{"compound": "ordered Sc0.5Ga0.5N", "space_group": "P-4m2", "method": "GGA-PBEsol", "cell volume per atom [Å3/atom]": 12.8}
{"compound": "columbium", "method": "PET-OMAD-S (machine-learned potential)", "cell volume per atom [Å3/atom]": 17.5, "experiment": "volume 18.07 Å³/atom (diffraction)"}
{"compound": "Mn2ScMoO6", "space_group": "P1", "method": "r2SCAN+U", "cell volume per atom [Å3/atom]": 11.6}
{"compound": "Heusler CuAuZn2", "space_group": "Fm-3m", "method": "r²SCAN", "cell volume per atom [Å3/atom]": 14.2, "experiment": "volume 14.26 Å³/atom (diffraction)"}
{"compound": "Ba2LaInSe3S2", "space_group": "Cmc21", "method": "GGA-PBE", "cell volume per atom [Å3/atom]": 30.6}
{"compound": "LiF", "space_group": "Fm-3m", "method": "GGA-PBE", "cell volume per atom [Å3/atom]": 8.6, "experiment": "volume 8.17 Å³/atom (diffraction)"}
{"compound": "Cs2HgAsBr6", "space_group": "Fm-3m", "method": "r2SCAN+rVV10", "cell volume per atom [Å3/atom]": 33.8}
{"compound": "K4S3Cl2", "space_group": "Pmc21", "method": "r2SCAN+rVV10", "cell volume per atom [Å3/atom]": 28.3}
{"compound": "CaAu2", "space_group": "Imma", "method": "r²SCAN", "cell volume per atom [Å3/atom]": 22.4, "experiment": "volume 21.88 Å³/atom (diffraction)"}
{"compound": "AlBN2", "space_group": "R3m", "system": "+3% biaxial strain in the (0001) plane", "method": "DFT-LDA", "cell volume per atom [Å3/atom]": 8.4}
{"compound": "ZnI2O6", "space_group": "P21", "method": "GGA-PBEsol", "cell volume per atom [Å3/atom]": 14.2}
{"compound": "vanadium(IV) chloride", "space_group": "P-43m", "method": "r2SCAN+rVV10", "cell volume per atom [Å3/atom]": 28.2}
{"compound": "BaLaFe7", "space_group": "R-3m", "method": "r²SCAN", "cell volume per atom [Å3/atom]": 17.4}
{"compound": "zinc-blende ZnSe", "space_group": "F-43m", "system": "-1% biaxial strain in the (001) plane", "method": "GGA-PBEsol", "cell volume per atom [Å3/atom]": 22.1, "experiment": "unstrained ZnSe (F-43m): volume 22.55 Å³/atom (diffraction)"}
{"compound": "Nb6PdPt", "space_group": "Pm-3", "method": "r2SCAN+rVV10", "cell volume per atom [Å3/atom]": 17.2}
{"compound": "K2Se3", "space_group": "Cmc21", "method": "r2SCAN+rVV10", "cell volume per atom [Å3/atom]": 29.8, "experiment": "volume 30.89 Å³/atom (diffraction)"}
{"compound": "YAl3C3", "space_group": "P63/mmc", "method": "r²SCAN", "cell volume per atom [Å3/atom]": 12.5}
{"compound": "CsCl-type LaIn", "space_group": "Pm-3m", "method": "GGA-PBEsol", "cell volume per atom [Å3/atom]": 29.5}
{"compound": "InAl2PAs2", "space_group": "I-4m2", "system": "+0.75% biaxial strain in the (001) plane", "method": "GGA-PBEsol", "cell volume per atom [Å3/atom]": 23.8}
{"compound": "TlCrF4", "space_group": "P4/mbm", "method": "r2SCAN+U", "cell volume per atom [Å3/atom]": 14.9}
{"compound": "rhombohedral GeSe", "space_group": "R3m", "method": "GGA-PBEsol", "cell volume per atom [Å3/atom]": 21.8, "experiment": "GeSe (Pnma): volume 22.57 Å³/atom (diffraction)"}
{"compound": "trigonal tellurium", "space_group": "P3221", "method": "SevenNet-l3i5+D3(BJ) (machine-learned potential)", "remark": "doubtful: it relaxed to a cell whose proportions differ from the given one's by over 8%", "cell volume per atom [Å3/atom]": 31.1, "experiment": "volume 33.99 Å³/atom (diffraction)"}
{"compound": "Bi2TeI", "space_group": "R-3m", "method": "rev-vdW-DF2", "cell volume per atom [Å3/atom]": 37.7}
{"compound": "InAl2P2As", "space_group": "I-4m2", "system": "-3% biaxial strain in the (001) plane", "method": "GGA-PBEsol", "cell volume per atom [Å3/atom]": 22.1}
{"compound": "AcTeS", "space_group": "I4/mmm", "method": "r²SCAN", "cell volume per atom [Å3/atom]": 29.6}
{"compound": "LiMgRuGe", "space_group": "F-43m", "method": "r²SCAN", "cell volume per atom [Å3/atom]": 14.2}
{"compound": "magnesium monoxide", "system": "+2% biaxial strain in the (111) plane", "method": "GGA-PBEsol", "cell volume per atom [Å3/atom]": 9.6, "experiment": "unstrained MgO (Fm-3m): volume 9.28 Å³/atom (77 K, diffraction)"}
{"compound": "LiSiBO4", "space_group": "I-4", "method": "r2SCAN+rVV10", "cell volume per atom [Å3/atom]": 9.3, "experiment": "volume 9.29 Å³/atom (diffraction)"}
{"compound": "BaPdBi", "space_group": "Pnma", "method": "r2SCAN+rVV10", "cell volume per atom [Å3/atom]": 28.2}
{"compound": "LaAuGe", "space_group": "P63mc", "system": "-0.75% biaxial strain in the (0001) plane", "method": "GGA-PBE", "cell volume per atom [Å3/atom]": 24.1, "experiment": "unstrained LaAuGe (P63mc): volume 23.45 Å³/atom (diffraction)"}
{"compound": "Tl2SrP4O12", "space_group": "I-4", "method": "r²SCAN", "cell volume per atom [Å3/atom]": 15.5}
{"compound": "titanium diberyllide", "space_group": "P6/mmm", "method": "GGA-PBE", "cell volume per atom [Å3/atom]": 11.4}